HSE06 predicts that AlAgLa2S5 [Cmc2_1] has a computed least direct gap of 2.26 eV and a computed band gap with spin-orbit coupling of 2.18 eV.
r2SCAN predicts that CuRh6Fe [P4/mmm] has a states at the Fermi level per eV per atom of its element (Fe 3d) of 0.36, a states at the Fermi level per eV per atom of its element (Rh 4d) of 1.10 and a states at the Fermi level per eV per atom of its element (Cu 3d) of 0.35.
r²SCAN+rVV10 predicts that hexagonal cadmium sulfide (10-10) with a CuNbO3 (110) overlayer has a work of separation of 0.654 J/m², a shortest distance across of 2.29 Å and an interface dipole of -0.176 eV.
r²SCAN+rVV10 with HSE06 band edges gives a Sn-on-Na antisite in SnNa2K3P3 [Cmce] (site 8d at 0.24 0 0) a zero phonon line (electron capture at charge +2) of 1.15 eV, a relaxation energy (electron capture at charge +2) of 0.42 eV, a mean phonon energy (electron capture at charge +2) of 24 meV, a lower bound on the Huang Rhys factor (electron capture at charge +2) of 17.8, a classical barrier to nonradiative capture (electron capture at charge +2) of 0.32 eV and an emission peak if radiative (electron capture at charge +2) of 0.73 eV.
r2SCAN gives wurtzite GaAs [P63mc] (at 600 K) a cubic forces at classical thermal displacements percent of harmonic of 23, a four phonon percent of heat carrying phonons scattering of 18 and a tunnelling percent of conductivity of 0.00.
r2SCAN gives MgCu2-type W2Zr(100) a surface energy of 3.26 J/m².
r2SCAN predicts that SnCa2SbN [P4/mmm] has a field gradient Vzz (Sb) of -21.5 ×10²¹ V/m², a field gradient's asymmetry (Sb) of 0.00, a quadrupole coupling size (Sb) of 283 MHz, a highest NQR line (Sb) of 84.8 MHz, a field gradient Vzz (N) of 6.81 ×10²¹ V/m² and a field gradient's asymmetry (N) of 0.00.
r2SCAN gives RhRuNbO6 [P-31c] a log moment slope with log volume of 0.27 and a hydrostatic bulk modulus of 249 GPa.
HSE06 gives a Zn substitutional on Au in Ag6AuPd [P-6m2] (1 in 6) a density of states within about 0.4 eV of the Fermi level of 0.220 states/eV per atom.
r²SCAN + spin-orbit coupling predicts that holes in Rb3CuO2 [P21/c] (remark: The undoped crystal's own electrons and holes change the coefficient by 10 μV/K or more up to 10¹⁸ per cm³ at 900 K, and the second set's often at heavier doping and lower temperature too. Those values hang on the gap, and on giving electrons and holes the same relaxation time. r2SCAN usually makes a gap too narrow. HSE06 gives these bands a gap of 3.05 eV; The holes are so heavy that they may hop rather than move in bands, which the calculation assumes) has a Seebeck coefficient at 300 K (doping 1e+18 per cm³) of 787 μV/K, a Seebeck coefficient at 300 K (doping 1e+19 per cm³) of 588 μV/K, a Seebeck coefficient at 300 K (doping 1e+20 per cm³) of 390 μV/K and a Seebeck coefficient at 300 K (doping 1e+21 per cm³) of 189 μV/K.
r2SCAN gives PtDySb [F-43m] (at 300 K) a frequency below which heat is carried in 100 nm grains (50%) of 71 cm-1 and a frequency below which heat is carried in 100 nm grains (90%) of 143 cm-1.
r²SCAN+rVV10 with HSE06 band edges gives F-43m AlAs(110) on I4/mmm Na2HgO2(110) a valence offset (film less substrate) of 2.65 eV and a conduction offset (film less substrate) of 1.84 eV.
r²SCAN+D3 predicts that Pb2RbCl5 [P2_1/c] has a formation energy of -1.69 eV per atom.
r2SCAN gives K3NdP2O8 [P2_1/m] an elastic constant (C11) of 91.3 GPa, an elastic constant (C12) of 27.9 GPa, an elastic constant (C13) of 34.3 GPa, an elastic constant (C22) of 104 GPa, an elastic constant (C23) of 35.9 GPa and an elastic constant (C33) of 142 GPa.
r2SCAN gives Al3Ir2FeZrHf2 [Cm] a magnetic moment of 0.00 μB per atom.
r2SCAN gives FePd6Au2 [C2/m] a field gradient Vzz (Fe) of -1.91 ×10²¹ V/m² and a field gradient's asymmetry (Fe) of 0.58.
PET-OMat-S (machine-learned potential) gives Al2Mn7O6 [C2/m] a shear modulus (Hill average) of 25.01 GPa, a Young's modulus (Hill average) of 65.36 GPa, a Poisson's ratio (Hill average) of 0.307, a longitudinal speed of sound in a polycrystal of 4.713 km/s, a transverse speed of sound in a polycrystal of 2.488 km/s and an elastic Debye temperature of 338.5 K.
r2SCAN gives perovskite-type Ta2CuO6 [Pmmm] (at 600 K) a cubic forces at classical thermal displacements percent of harmonic of 21, a four phonon percent of heat carrying phonons scattering of 14 and a tunnelling percent of conductivity of 19.
r2SCAN gives MoSc6Sb2 [P-62m] a width of hyperbolic range of 0.00 eV and a mean interband ε2 from 800 to 2500 nm of 30.
r²SCANh gives Hg2BeTe3 [Cmc21] an electronic permittivity of 9.46, a lowest optical vibration at Γ of 24 cm⁻¹ and a highest vibration at Γ, with the longitudinal shift of 447 cm⁻¹.
r2SCAN predicts that GaCu6Ba2Si [R-3m] has an interband ε2 (3 eV) of 8.7 and an interband ε2 (5 eV) of 5.4.
r2SCAN gives CeEu3O6 [R-3] a magnetisation of 1.34 T and a spin polarisation at Fermi level of 100 %.
r²SCAN+rVV10 gives an isolated sheet of Ge2SeTe [Pmc2_1] (2 layers) a cleavage energy of 0.52 J/m².
r2SCAN gives Zn3TeS2 [Cc] an energy above hull of 42 meV/atom, a cohesive energy of 2.90 eV/atom, a density of 4.82 g/cm³ and a formation energy with spin-orbit coupling of -0.799 eV/atom.
HISS gives NiCuGe4 [R-3m] (remark: doubtful: it relaxed to a cell whose proportions differ from the given one's by over 8%) a lowest optical phonon at the zone centre (negative if imaginary) of 73.30 cm⁻¹.
r²SCAN+rVV10 gives C6H6BrCdNO3 [P-1] a field gradient Vzz (Br) of -10.8 ×10²¹ V/m², a field gradient's asymmetry (Br) of 0.57, a quadrupole coupling size (Br) of 80.5 MHz and a highest NQR line (Br) of 42.4 MHz.
r²SCAN+U predicts that Mo2CrLiO8 [P-1] has a bulk modulus of 62 GPa.
r²SCAN+U predicts that Fe3ZnSr4O12 [Im-3m] has a field gradient's asymmetry (Fe) of 0.00.
r2SCAN gives WTa3S7Se [Cm] a density of states within about 0.4 eV of the Fermi level of 0.486 states/eV per atom.
HSE06 gives the (001) surface of KMnO4 [Pnma] (11.1 Å film) a surface ionization energy of 8.62 eV.
When AlYO3 (P63/mmc) at ambient pressure is measured, the volume is 12.34 Å³/atom (diffraction). BEEF-vdW gives AlYO3 [Pnma] (at 3 GPa) a volume of 10.3 Å³ per atom.
TM predicts that HgP2(11-20) [P6_3/mmc] (9.9 Å film) (remark: doubtful: it includes the strain energy of another functional's geometry) has a surface energy of 0.80 J/m².